Simulation summary

HSE06 gives oxygen-site nitrogen in ZrO2 [#29] (4a position with (x, y, z) = (0.13, 0.43, 0.36)) (remark: further charges may be stable) a (+2/+3) charge transition level above the VBM of 1.73 eV, a (+2/+3) charge transition level below the CBM of 3.78 eV, a (+1/+2) charge transition level above the VBM of 1.79 eV, a (+1/+2) charge transition level below the CBM of 3.72 eV, a (0/+1) charge transition level above the VBM of 1.98 eV and a (0/+1) charge transition level below the CBM of 3.52 eV. r²SCAN gives YNiGa3 [#119] an absorption cross section per unit volume of a small sphere in water from 400 to 700 nm of 14 μm²/μm³ and an absorption cross section per unit volume of a small sphere in water from 700 to 1350 nm of 7.2 μm²/μm³. r²SCAN+U predicts that KCoF4 [#63] has a K-site Vzz of -1.48 ×10²¹ V/m², an EFG asymmetry (K) of 0.76, a K quadrupolar coupling magnitude of 2.16 MHz, a frequency of the uppermost K NQR line of 1.18 MHz, a Co-site Vzz of 14.9 ×10²¹ V/m² and an EFG asymmetry (Co) of 0.02. HSE06 gives NaLi2VF6 [R3] a calculated minimum vertical gap between the valence and conduction bands of 3.75 eV. r²SCAN predicts that Ti2Si2AsSe [P4mm] has a g(EF) of 0.34 per eV per atom. r²SCAN gives Pt2HfAl [#194] a mean atomic volume of 16.9 Å^3/atom. r²SCAN gives Sc3HfGeSi7 [#25] a Hf-site Vzz of 3.03 ×10²¹ V/m², an EFG asymmetry (Hf) of 0.73, a Hf quadrupolar coupling magnitude of 247 MHz, a frequency of the uppermost Hf NQR line of 49.9 MHz, a Ge-site Vzz of 9.16 ×10²¹ V/m² and an EFG asymmetry (Ge) of 0.71. r²SCAN+rVV10 gives C16H10N4O5 [C2/c] an energy above the hull (EAH) of 244 meV atom⁻¹, an energy of cohesion of 5.39 eV atom⁻¹ and a ρ_calc of 1.76 g/cm^3. HSE06 predicts that ZnSc2O [#166] (in the MgSc2O lattice) has a bulk modulus B of 56 GPa. r²SCAN+rVV10 predicts that CsScTe2 [#166] has a calculated band gap Eg of 1.07 eV. HSE06 gives Ta2Nb4MoW5 [#8] a ΔEf of -0.05 eV atom⁻¹. r²SCAN with HSE06 band edges predicts that oxygen-site fluorine in Ca2V2O7 [#12] (Wyckoff position 4i (0.39, 0, 0.71)) (remark: further charges may be stable) has a (0/+1) charge transition level above the VBM of 3.10 eV and a (0/+1) charge transition level below the CBM of 1.68 eV. LDA gives Cu3Au-type Pt3Mg a mean atomic volume of 14.6 Å^3/atom. Experimentally, Pt3Mg (P4/mmm) has a volume of 14.00 Å³/atom (diffraction). r²SCAN predicts that La2MnPd9 [#123] has a ρ_calc of 10.28 g/cm^3, a decomposition energy ΔEd (compound minus competing phases) of 31 meV atom⁻¹, an energy of cohesion of 4.64 eV atom⁻¹ and a DOS(EF) of 0.50 per eV per atom. r²SCAN gives neutral antisite aluminum on the gallium sublattice (4-fold site) in Ba2AuGa3Al4 [#115] (supercell of 30 atoms) a DOS near EF (about ±0.4 eV) of 0.335 states/eV per atom. r²SCAN gives Sr2FeN2 [#2] a band-gap shift per unit pressure of -8.9 meV/GPa, a calculated volume deformation potential of the band gap aV of 0.65 eV, a calculated logarithmic volume derivative of the minimum direct bandgap of 1.17 eV, a d ln M/d ln V of 0.39 and an incompressibility K of 73.0 GPa.